crystal  symmetry  case  lab value  functional  remark  result
tetragonal FrRb2TaO4  I-42m, tetragonal  biaxial ε∥ = -2%, (001) plane  -  r2SCAN  -  lowest zone-center optical phonon frequency (negative if imaginary) -39.56 1/cm; direction-averaged optical dielectric constant 2.723; direction-averaged n(0) 1.650; extraordinary minus ordinary refractive index -0.014
cubic GaMo4S8  -  -  volume = 17.77 Å³/atom (diffraction)  r2SCANh  -  mean atomic volume 18 Å³/atom
tetragonal ordered ZrIn0.8Ga0.2  P4/mmm, tetragonal  -  -  r2SCAN  metallic, and in good metals electrons carry most of the heat  B/G 1.84; longitudinal speed of sound 4.80 km/s; shear wave velocity 2.70 km/s; vm 3.00 km/s; Debye temperature θD 322 K; amorphous limit of the lattice thermal conductivity 0.74 W/mK
tetragonal Ga2TeSe4  I4/m, tetragonal  -  -  r2SCAN with spin–orbit coupling  -  undoped Seebeck coefficient at 900 K -446 μV/K
RuN2  Pnnm  neutral Ru vacancy, Ru-rich  -  r2SCAN  -  unrelaxed formation energy E_f 3.50 eV; variation of the total magnetic moment 0.0 μ_B
KHgAuS2  P2/c  -  -  r2SCAN+rVV10  -  electron effective mass me* at 7° to [101] 0.49 m_0; electron effective mass me* at 2° to [10−1] 0.69 m_0; electron m* (∥ b) 1.6 m_0
NiSi2O5  Pbcn  -  -  r2SCAN+U  -  mean atomic volume 11 Å³/atom
Ni(N2H4)3(NO3)2  P-3c1  -  -  r2SCAN+rVV10  -  calculated band gap Eg 2.7 eV
orthorhombic YScCmSbO7  Imma, orthorhombic  -  -  r2SCAN  -  average Bader charge of Y 2.27 e; average Bader charge of Sc 2.13 e; mean net Bader charge per curium atom 2.15 e; average Bader charge of Sb 3.08 e; average Bader charge of O -1.38 e
cubic ordered Sr0.75Ca0.25Au  Im-3m, cubic  -  -  r2SCAN  metallic, and in good metals electrons carry most of the heat  B/G 2.31; longitudinal speed of sound 2.92 km/s; shear wave velocity 1.53 km/s; vm 1.71 km/s; Debye temperature θD 171 K; amorphous limit of the lattice thermal conductivity 0.37 W/mK
trigonal MgAg2ZnGa  P3m1, trigonal  -  -  r2SCAN  -  4p orbital population per Ga atom (occupied states) 3.0; centroid of the occupied Ga 4p PDOS (EF = 0) -2.70 eV
tetragonal W2CoB2  P4/mbm, tetragonal  -  -  SevenNet-0 (machine-learned potential)  -  E_form -0.5 eV per atom
hexagonal Fe6GaGe  P-6m2, hexagonal  -  -  r2SCAN  -  Ga-site Vzz -0.35 ×10²¹ V/m²; ηQ(Ga) 0.00; size of the Ga NMR quadrupolar coupling CQ 1.43 MHz; highest zero-field quadrupole resonance frequency of the Ga nuclei 0.713 MHz; Ge-site Vzz -0.46 ×10²¹ V/m²; ηQ(Ge) 0.00
Hg2SeTe  Pmc21  -  -  PBEsol  doubtful  mean NN distance 2.701 Å
Sc2Pd8Au  C2/m  -  -  r2SCAN  -  N(EF) 0.36 per eV per atom
trigonal ZrS2(0001) covered by cubic Ag(111)  -  -  -  r2SCAN+rVV10  -  smallest cross-interface atomic separation 2.62 Å; interface dipole barrier -0.709 eV